* rock-salt strontium polonide: r2SCAN+rVV10 mass density 6.23 g/cc, decomposition energy (negative if stable) -368 meV atom⁻¹, cohesive energy 3.96 eV/atom; vs measured: density = 6.3 g/cm³ (halite type)
* KNa2(BF4)F2 (space group No. 119): r2SCAN+rVV10 mass density 2.60 g/cc, decomposition energy (negative if stable) 112 meV atom⁻¹, cohesive energy 4.53 eV/atom
* CaCu5 (space group No. 191): DFT-PBEsol phonon-induced electrical resistivity parallel to the basal plane at 300 K 6.880 μΩ·cm, λ_ep 0.198, electronic MFP λ_e (T = 300 K) 16.83 nm
* InTe (indium(II) telluride) (space group No. 225): DFT-PBEsol cell length a 6.159 angstrom, mass density 6.893 g/cc, mean nearest-neighbour distance 3.079 angstrom; vs measured: a = 6.177 Å (298 K); InTe (tetragonal, I4/mcm): density = 6.29 g/cm³
* TaNiBe2B2 (space group Cmmm): DFT-r2SCAN mass density 8.75 g/cc, decomposition energy (negative if stable) 234 meV atom⁻¹, cohesive energy 5.76 eV/atom, total DOS at the Fermi energy 0.32 per eV per atom
* PtBiSe (space group No. 198): DFT (LDA) volume per atom 21.8 Å³/atom
* TiAl (space group P-6m2), (11-20) surface, 5.7 Å film: MEAM (force field) surface energy σ 1.80 J m⁻²
* Li2Pd2Sn (space group No. 166): r2SCAN, from the optical spectrum plasma frequency ω_p of the free electrons 6.40 eV
* ordered Cd0.5Zn0.5S (space group No. 122): DFT-r2SCAN magnetization M 0.00 μB/atom
* Li2RaSnS4 (space group I-42m): DFT-HSE06 theoretical minimum direct energy gap 3.66 eV
* antifluorite Na2S (space group Fm-3m), -1% biaxial strain in the (001) plane: HSE06@PBE theoretical energy band gap 3.54 eV
* Zr5OsSn2 (space group No. 140): r2SCAN+rVV10 ΔH_f -0.56 eV/atom
* Th2AsI2 (space group No. 166): r2SCAN+rVV10 mass density 7.78 g/cc, cohesive energy 5.19 eV/atom, total DOS at the Fermi energy 0.471 per eV per atom
* fluorite-type cobalt disilicide, under uniaxial strain of -1% in the [001] direction: RPBE density of electronic states g(E) within roughly 0.2 eV on either side of the Fermi level 0.356 states/eV per atom, ⟨v_F⟩ 7.267 10⁵ m/s, polarization-averaged intraband plasma energy 6.279 eV, in-plane Drude plasma frequency 6.311 eV, c-axis unscreened plasma energy 6.214 eV, directionally averaged resistivity–mean free path product 9.451 10⁻¹⁶ Ω m²; vs measured: unstrained CoSi2 (Fm-3m): plasma energy = 5.8 eV (optical)
* ordered Sn0.375Ge0.625 (space group No. 215): DFT-PBEsol bulk modulus K 55 GPa
* Fe2GeS2Se (space group Pc): MACE-MPA-0 (machine-learned potential) lowest ω_opt(Γ) (< 0 if imaginary) 107.4 1/cm
* HfTa2Co2Si3 (space group No. 63): DFT-PBE theoretical energy band gap 0.00 eV
* BaV2Sb2 (space group No. 139): r2SCAN+rVV10 magnetization M 1.20 μB/atom
* LiMgAlF6 (space group No. 149): DFT-HSE06 theoretical minimum direct energy gap 10.20 eV, mass density 3.21 g/cc, decomposition energy (negative if stable) 14 meV atom⁻¹
* wurtzite AlAs (space group P63mc), neutral Al vacancy, 72-atom cell: DFT-PBE (remark: doubtful) total magnetic moment per cell 0.252 μ_B, largest atomic spin magnetic moment 0.046 μ_B
* NaInSi2O6 (space group C2/c): DFT-HSE06 theoretical energy band gap 5.58 eV
* anti-CdI2-type ditantalum carbide: DFT-r2SCAN mass density 14.99 g/cc, decomposition energy (negative if stable) -126 meV atom⁻¹, cohesive energy 8.54 eV/atom, total DOS at the Fermi energy 0.21 per eV per atom; vs measured: density = 15.1 g/cm³ (298 K); Ta2C (hexagonal): cohesive energy = 8.58 eV per atom (atomization energy from thermochemical data at 298 K)
* Pt2HgTe (space group P-6m2): r2SCAN+rVV10 mass density 14.54 g/cc, decomposition energy (negative if stable) 92 meV atom⁻¹, cohesive energy 4.01 eV/atom, total DOS at the Fermi energy 0.53 per eV per atom
* Os2AlSi2 (space group No. 164): r2SCAN+rVV10 volume per atom 14.5 Å³/atom